Calculated properties

PBEsol predicts that VSiC₂ (R3m) has a lowest ω_opt(Γ) (< 0 if imaginary) of 167.7 cm^-1.
r2SCAN predicts that CaSrBa₂Te₄ (P2/m) has a lowest ω_opt(Γ) (< 0 if imaginary) of 46.62 cm^-1, an orientation-averaged phonon thermal conductivity at room temperature of 3.842 W/mK and an isotopically pure lattice thermal conductivity κ_pure at room temperature, averaged over x, y and z of 3.904 W/mK.
PBEsol predicts that AlInY₂N₄ (C2/m) has a lowest ω_opt(Γ) (< 0 if imaginary) of 110.5 cm^-1, a mean clamped-ion dielectric constant of 8.329 and a directionally averaged long-wavelength refractive index of 2.886.
rVV10 gives TiZrPt₂S₄Se₄ (C2/m) a lowest ω_opt(Γ) (< 0 if imaginary) of -162.4 cm^-1.
PET-OMat-S (machine-learned potential) gives TiAg₄Te₄ (I4̄2m) a lowest ω_opt(Γ) (< 0 if imaginary) of 33.19 cm^-1.
HSE06 predicts that InSrN (P4/nmm) has a lowest ω_opt(Γ) (< 0 if imaginary) of 83.64 cm^-1.
r2SCAN predicts that Cd₄MgS₂Se₃ (Imm2) has a lowest ω_opt(Γ) (< 0 if imaginary) of 36.30 cm^-1, a mean clamped-ion dielectric constant of 5.617 and a directionally averaged long-wavelength refractive index of 2.370.
r2SCAN predicts that Ga₄B₂As₅Sb (P3m1) has a lowest ω_opt(Γ) (< 0 if imaginary) of 42.93 cm^-1.
SevenNet-0 (machine-learned potential) gives RbInO2 (R-3m) a lowest ω_opt(Γ) (< 0 if imaginary) of 72.64 cm^-1.
WC gives Zr₂N₂S (I4/mmm) a lowest ω_opt(Γ) (< 0 if imaginary) of -42.93 cm^-1.
SevenNet-l3i5 (machine-learned potential) gives Au₄GeBi₂S (I4/mmm) a lowest ω_opt(Γ) (< 0 if imaginary) of -180.3 cm^-1.
r2SCAN predicts that MoCdInF6 (P312) has a lowest ω_opt(Γ) (< 0 if imaginary) of 51.88 cm^-1.
r2SCAN predicts that B₆P₂AsSb₃ (P3m1) (-2.4% biaxial strain in the (10-10) plane) has a lowest ω_opt(Γ) (< 0 if imaginary) of 65.59 cm^-1.
PET-OMat-S (machine-learned potential) gives GaAl₄Ni (P4/mmm) (on the lattice of NiAl4Si) a lowest ω_opt(Γ) (< 0 if imaginary) of 136.7 cm^-1.
PET-OMAD-S (machine-learned potential) gives Nb₄V₂C₃ (P3̄m1) a lowest ω_opt(Γ) (< 0 if imaginary) of 39.07 cm^-1.
PBEsol gives MgSiO₃ (C2/m) a lowest ω_opt(Γ) (< 0 if imaginary) of 150.6 cm^-1, a mean clamped-ion dielectric constant of 2.972, an orientation-averaged phonon thermal conductivity at room temperature of 26.26 W/mK, an isotopically pure lattice thermal conductivity κ_pure at room temperature, averaged over x, y and z of 26.79 W/mK and a directionally averaged long-wavelength refractive index of 1.724. When MgSiO3 (Pbca) is measured, the electronic permittivity is 2.69 (along b, 60 K, polarised infrared reflectance). When MgSiO3 (enstatite) is measured, the refractive index is 1.65 (approximate average index). When MgSiO3 (enstatite, Pbca) is measured, the thermal conductivity is 4.34 W/(m K) (293 K).